DFT results

DFT-r2SCAN gives Sm3Os (space group Pnma, no. 62) a reflectivity for light of wavelength 450 nm of 57 %, a reflectivity for light of wavelength 550 nm of 54 %, a reflectivity for light of wavelength 633 nm of 54 % and a reflectivity for light of wavelength 650 nm of 54 %.
DFT-r2SCAN gives a (001) slab of scottyite (BaCu2Si2O7) (terminated by 2 O over 2 Cu) a γ_surf of 1.05 J/m2.
r²SCAN+rVV10 predicts that a-Bi2O3-PbO-ZnO (molar ratio 46:35:19) (remark: a learned potential made the glass; the cells have voids) has a mass density (ρ) of 8.03 g cm⁻³.
r²SCAN+U gives Li4CoRuO6 (space group C2, no. 5) an energy above the convex hull of 6 meV/atom and a calculated density of 4.63 g cm⁻³.
N12 predicts that In2CuO4 (space group I4/mmm) has a near-Fermi-level density of states (DOS, window half-width ≈ 0.2 eV) of 0.106 states/eV per atom.
r²SCAN+rVV10 predicts that SnGeSe2 (space group P21/m, no. 11) has an exfoliation energy per unit area of 30.8 meV/Å^2, an energy of exfoliation of 139 meV/atom and a vacuum potential jump across the isolated layer of 0.39 eV.
DFT-HSE06 predicts that BaYMn2O5 (space group P4/mmm, no. 123) has a highest Mn on-site moment magnitude within atom-centered spheres of 3.69 μ_B. Experimentally, BaYMn2O5 (P4/nmm) has an ordered moment of 2.91 μB (for Mn, powder neutron diffraction).
r²SCAN+U predicts that Cr6O11 (space group P-1, no. 2) has a saturation magnetic polarisation Js of 1.00 T and a spin polarisation at the Fermi level of 100 %.
DFT-r2SCAN predicts that Sc3ZrC2NH2 (space group R3m) (remark: with most of the surface rearranged) has a mean surface energy of the equilibrium morphology of 0.95 J/m2, a percentage of total facet area from the dominant form in the equilibrium morphology of 51 %, a flatness of the equilibrium crystal shape of 2.51, an equilibrium crystal shape (ECS) elongation of 1, a sphericity of the Wulff shape of 0.74 and a formation energy at a particle size of 5 nm of -0.981 eV per atom.
DFT (LDA) predicts that InAl3AsSb3 (space group R3m, no. 160) has an effective mass of electrons of 0.14 mₑ.
r²SCAN with HSE06 band edges gives nitrogen substituting for oxygen (NO) in RbYO2 (space group R-3m, no. 166) (in the growth that favours it most) a charge-state +2 formation energy (EF at the VB maximum) of 0.19 eV, a charge-state +1 formation energy (EF at the VB maximum) of 0.86 eV, a charge-state 0 formation energy (EF at the VB maximum) of 2.28 eV and a charge-state -1 formation energy (EF at the VB maximum) of 4.77 eV.
DFT-r2SCAN predicts that the La6GeTe3S2 (010) surface (space group C2/m, no. 12) (12.9 Å film) has an electron work function of 2.44 eV.
DFT-r2SCAN predicts that Ba2Au3InGa4 (space group P-4m2, no. 115) has a D(EF) with spin-orbit interaction of 0.47 per eV per atom.
DFT-r2SCAN predicts that the 119Sn Mössbauer spectrum of CrSn3(PO4)6 (space group R3, no. 146) has a site-averaged isomer shift δIS (CaSnO3 or SnO2 reference) of -0.34 mm/s.
DFT-HSE06 predicts that MgSnTe2 (space group R-3m) (at 0.5 GPa) has a calculated energy band gap of 0.00 eV.
r²SCAN+rVV10 gives FrNbTe3 (space group P63mc) a reflectivity for light of wavelength 450 nm of 28 %, a reflectivity for light of wavelength 550 nm of 24 %, a reflectivity for light of wavelength 633 nm of 33 % and a reflectivity for light of wavelength 650 nm of 35 %.
MS-B86bl gives titanium substituting for scandium (TiSc) (site 2 of 3) in Sc3HfC2Sb2 (space group P3m1, no. 156) (1 in 12) a near-Fermi-level density of states (DOS, window half-width ≈ 0.4 eV) of 0.443 states/eV per atom.
DFT-r2SCAN predicts that PbCrSeO6 (space group C2, no. 5) has an average Pb Bader charge of 1.58 e, an average Cr Bader charge of 2.05 e, an average Se Bader charge of 2.85 e and an average O Bader charge of -1.08 e.
DFT-r2SCAN gives Mn5Pt6Ga (space group Immm, no. 71) a Mn 3d orbital occupancy per atom of 5.5, an occupied Mn 3d band center relative to the Fermi level of -3.17 eV, a Pt 5d orbital occupancy per atom of 9.1, an occupied Pt 5d band center relative to the Fermi level of -3.68 eV, a Ga 4s orbital occupancy per atom of 1.3 and an occupied Ga 4s band center relative to the Fermi level of -7.50 eV.
DFT-r2SCAN gives Nb3Se5 (space group P1, no. 1) a ΔHf of -1.02 eV per atom.
r²SCAN+U gives LiCrSi2O6 (space group P21/c) a second-order elastic constant C11 of 243 GPa, a second-order elastic constant C12 of 88.1 GPa, a second-order elastic constant C13 of 57.5 GPa, a second-order elastic constant C22 of 203 GPa, a second-order elastic constant C23 of 48.1 GPa and a second-order elastic constant C33 of 171 GPa.
DFT-r2SCAN gives Mg2RhAu (space group Fm-3m, no. 225) a D(EF) with spin-orbit interaction of 0.54 per eV per atom.
CHGNet 0.3.0 (machine-learned potential) predicts that ScRh4In3 (space group Pmmm, no. 47) (-1.5% uniaxial strain along [010]) has an average volume per atom of 17.0 Å^3/atom.
DFT-r2SCAN gives ZrNi5 (space group P6/mmm, no. 191) an average volume per atom of 12.5 Å^3/atom.
DFT-r2SCAN predicts that Zr5BiP2 (space group I4/mcm) has a product of resistivity and electron mean free path along the least favourable axis of 33.9 ×10⁻¹⁶ Ω m².
DFT-r2SCAN gives V4AuGa (space group Cmmm, no. 65) a V 3d orbital occupancy per atom of 3.9, an occupied V 3d band center relative to the Fermi level of -1.49 eV, an Au 5d orbital occupancy per atom of 9.5, an occupied Au 5d band center relative to the Fermi level of -5.60 eV, a Ga 4s orbital occupancy per atom of 1.3 and an occupied Ga 4s band center relative to the Fermi level of -6.89 eV.
GW (G0W0@r²SCAN) gives RbSc(SeO3)2 (space group P63mc, no. 186) a calculated Eg^dir of 7.38 eV, a quasiparticle renormalization factor Z at the VBM of 0.78, a Z_CBM of 0.79, a calculated electronic band gap Eg with SOC included of 7.34 eV and a calculated direct gap Eg,dir with spin-orbit coupling included of 7.37 eV. As measured, it has an optical gap of 4.9 eV (298 K, UV-vis diffuse reflectance).
r²SCAN+rVV10 predicts that cubic ZnTe(100) on a trigonal BaMg2P2(10-11) substrate has a separation work of 0.847 J/m2, a shortest interfacial contact distance of 2.35 Å and an interfacial dipole energy of 1.47 eV.
harmonic phonons in HSE06+D3 (as a correction to r²SCAN+rVV10's) gives RbInBr2 (space group Pnma) a lowest HSE06 optical phonon frequency at Γ (negative if imaginary) of -12 cm-1, a HSE06 hybrid-functional frequency of the top Gamma-point mode excluding the LO shift of 234 cm-1, a wavenumber of the softest cell-doubling phonon with the HSE06 hybrid functional (negative when imaginary) of -9 cm-1, a wavenumber of the largest imaginary mode at the HSE06 level (written as negative, 0 if absent) of -12 cm-1 and a highest HSE06 phonon frequency of 234 cm-1.
r²SCAN+SOC predicts that V2FeNiIr2Al2 (space group P-4m2, no. 115) has a V orbital magnetic moment (spin quantization axis along c) of 0.003 μ_B and an orbital moment μL of V for spins parallel to the a axis of -0.004 μ_B.
r²SCAN+rVV10 shifted to the HSE06 gap gives Cs2PdBr2F4 (space group I4/mmm) a zero-frequency electronic refractive index of 2.32, a high-frequency dielectric constant ε∞ of 5.36, a birefringence Δn at long wavelengths of 1.310, a birefringence at 589 nm of 6.129 and a direct absorption onset at α = 1 μm⁻¹ of 1.92 eV.
DFT-r2SCAN predicts that La3Co7C2 (space group R-3m, no. 166) has a product of resistivity and electron mean free path along the least favourable axis of 106 ×10⁻¹⁶ Ω m².